Computed values

PET-MAD-S 1.6 (machine-learned potential) predicts that Sn<sub>2</sub>Mo<sub>3</sub>V<sub>3</sub> [R32] ((1,1) superlattice) has an atomic volume of 15.7 Å³/atom.
DFT (r2SCAN) predicts that Ag<sub>5</sub>Ti<sub>2</sub> [I4/mmm] has an atomic volume of 17.2 Å³/atom.
DFT (r2SCAN) predicts that Nb<sub>2</sub>La<sub>2</sub>BaO<sub>9</sub> [I4/mmm] (uniaxial [100] strain of -1%) has an atomic volume of 14.1 Å³/atom.
rev-vdW-DF2 predicts that Hg<sub>3</sub>S<sub>2</sub>O<sub>7</sub> [P1] has an atomic volume of 18.2 Å³/atom.
DFT (r2SCAN) predicts that Pd<sub>4</sub>SrO<sub>8</sub> [R-3m] (+3% (0001) biaxial strain) has an atomic volume of 15.5 Å³/atom.
As measured, HgF (I4/mmm) has a volume of 18.25 Å³/atom (diffraction). HSE06+D3 predicts that HgF [I4/mmm] has an atomic volume of 19.2 Å³/atom.
DFT (r2SCAN) predicts that Sr2ScSbO6 [P21/c] has an atomic volume of 13.0 Å³/atom.
DFT (r2SCAN) gives Zr<sub>3</sub>Ge<sub>2</sub> [P4/mbm] an atomic volume of 19.5 Å³/atom.
MACE-MPA-0 (machine-learned potential) gives Co<sub>7</sub>LuCa<sub>2</sub>P<sub>3</sub> [I-4m2] an atomic volume of 14.5 Å³/atom.
In the lab, LiCrS2 (P-3m1) shows a volume of 15.57 Å³/atom (diffraction). DFT (r2SCAN) gives LiCrS2 [P-3m1] an atomic volume of 15.8 Å³/atom.
SevenNet-0 (machine-learned potential) gives LiAs<sub>3</sub>O<sub>8</sub> [C2/m] an atomic volume of 12.7 Å³/atom.
As measured, MnEuSbF (P4/nmm) at ambient pressure has a volume of 21.93 Å³/atom (293 K, diffraction). DFT (PBEsol) gives MnEuSbF [Pmmn] (at 4.5 gigapascals) an atomic volume of 18.2 Å³/atom.
In the lab, ReSi (P213) shows a volume of 13.61 Å³/atom (diffraction). MACE-MPA-0 (a learned potential that was trained on PBE), at its own relaxed structure and not DFT's gives ReSi [P213] an atomic volume of 14.0 Å³/atom.
r²SCAN+rVV10 predicts that TlCs<sub>2</sub>Br<sub>3</sub> [C2/m] has an atomic volume of 43.0 Å³/atom.
hybrid DFT (HSE06) predicts that InZn<sub>2</sub>PN<sub>4</sub> [Pmn2<sub>1</sub>] has an atomic volume of 11.5 Å³/atom.
DFT (r2SCAN) predicts that Bi<sub>2</sub>CoHf<sub>6</sub> [P-62m] has an atomic volume of 21.2 Å³/atom.
DFT (PBEsol) predicts that YScO<sub>3</sub> [R-3] has an atomic volume of 14.1 Å³/atom.
DFT (PBEsol) predicts that Ge<sub>7</sub>C [Pmm2] has an atomic volume of 19.7 Å³/atom.
DFT (r2SCAN) predicts that Zr<sub>4</sub>C<sub>2</sub>SbSe [P-6m2] has an atomic volume of 17.3 Å³/atom.
In the lab, C6H8O6 (P21) shows a volume of 8.22 Å³/atom (150 K, diffraction). r²SCAN+rVV10 gives C<sub>6</sub>H<sub>8</sub>O<sub>6</sub> [P2<sub>1</sub>] an atomic volume of 7.8 Å³/atom.
DFT (PBEsol) predicts that CaN6 [Fddd] (-1.2% biaxial strain in the (100) plane) has an atomic volume of 12.8 Å³/atom.
DFT (r2SCAN) predicts that WV<sub>3</sub>CN<sub>2</sub> [Imm2] has an atomic volume of 10.0 Å³/atom.
DFT (PBEsol) predicts that In<sub>4</sub>P<sub>3</sub>As [R3m] has an atomic volume of 26.1 Å³/atom.
DFT (r2SCAN) predicts that Rh<sub>2</sub>Sc<sub>3</sub>Si<sub>3</sub> [Cmcm] has an atomic volume of 16.7 Å³/atom.
hybrid DFT (HSE06) predicts that Ga<sub>2</sub>S<sub>2</sub>Se [Cc] (-3% (001) biaxial strain) has an atomic volume of 22.5 Å³/atom.
r²SCAN+rVV10 predicts that BaLaAgSe2S [Cmcm] has an atomic volume of 27.4 Å³/atom.
DFT (r2SCAN) gives YSi [Cmcm] an atomic volume of 21.8 Å³/atom.
mBEEF predicts that Nb4Pd [C2/m] has an atomic volume of 16.9 Å³/atom.
DFT (r2SCAN) gives Zr4Si3Sb5 [P-4m2] an atomic volume of 21.3 Å³/atom.
DFT (PBEsol) gives GaIn<sub>3</sub>As<sub>2</sub>Sb<sub>2</sub> [Fmm2] (+0.75% (001) biaxial strain) an atomic volume of 29.9 Å³/atom.
r²SCAN+rVV10 gives InCu<sub>2</sub>KCl<sub>8</sub> [P-1] an atomic volume of 26.8 Å³/atom.
DFT (r2SCAN) predicts that KSnS3 [P-1] has an atomic volume of 28.0 Å³/atom.